First-principles data

| formula | symmetry | experimental value | method | bulk modulus K [GPa] |
|---|---|---|---|---|
| In3Sb5O12 | I-43m, no. 217 | - | r2SCAN | 80 |
| FeCaSi2O6 hedenbergite | - | bulk modulus 118 GPa (single crystal, single-crystal X-ray P-V data to 9.97 GPa) | MS2 | 133 |
| ordered In0.5Al0.5Sb | R3m, no. 160 | - | r2SCAN+rVV10 | 51 |
| VYSe4 | P-1, no. 2 | - | r2SCAN+rVV10 | 20 |